| Crystal | Space group | System | Functional | Remark | Highest optical phonon frequency at Γ [cm^-1] | measured |
|---|---|---|---|---|---|---|
| ZnO | No. 186 | ε_biax = +1% in the (11-20) plane | HSE | without LO-TO splitting | 573 | - |
| Dy2S2Te | No. 139 | - | PET-OMat-S (machine-learned potential) | without LO-TO splitting | 326 | - |
| Hf3Ta2VN6 | No. 156 | - | SevenNet-l3i5 (machine-learned potential) | without LO-TO splitting | 772 | - |
| Zn4S3Te | No. 160 | uniaxial [0001] strain of -1.5% | HSE | without LO-TO splitting | 340 | - |
| SrHOBr | No. 186 | - | GGA-PBEsol | without LO-TO splitting | 3597 | - |
| Ti2VSi2Ge | No. 65 | - | GGA-PBEsol | without LO-TO splitting | 391 | - |
| Ca2ZnSb2 | No. 12 | - | GGA-PBEsol | without LO-TO splitting | 205 | - |
| MgY3Sn2 | No. 123 | - | PET-MAD-S 1.6 (machine-learned potential) | without LO-TO splitting | 205 | - |
| Ba5LiZn4 | No. 123 | - | GGA-PBEsol | without LO-TO splitting | 210 | - |
| LiCuGa2Se2S2 | No. 5 | ε_biax = -1.2% in the (010) plane | PET-OMat-S+D3(BJ) (machine-learned potential) | without LO-TO splitting | 449 | - |
| MnPd5Ni6 | No. 25 | - | MACE-MPA-0 (machine-learned potential) | without LO-TO splitting | 257 | - |
| LiCaRuGa3 | No. 160 | +1.5% equibiaxial strain in (0001), other strain components zero | r²SCAN | without LO-TO splitting | 345 | - |
| ScNiGa2 | No. 63 | - | r²SCAN | without LO-TO splitting | 261 | - |
| Mg2CdZnO4 | No. 156 | +2.4% equibiaxial strain in (0001), other strain components zero | r²SCAN | without LO-TO splitting | 593 | - |
| Pt4Pd6LiAg | I4/mmm | - | GGA-PBEsol | without LO-TO splitting | 347 | - |
| AlSb | P63/mmc | +2% biaxial strain in the (0001) plane, other dimensions held | HSE | without LO-TO splitting | 292 | unstrained AlSb (F-43m): highest zone-centre phonon 319 cm⁻¹ (infrared reststrahlen reflectivity) |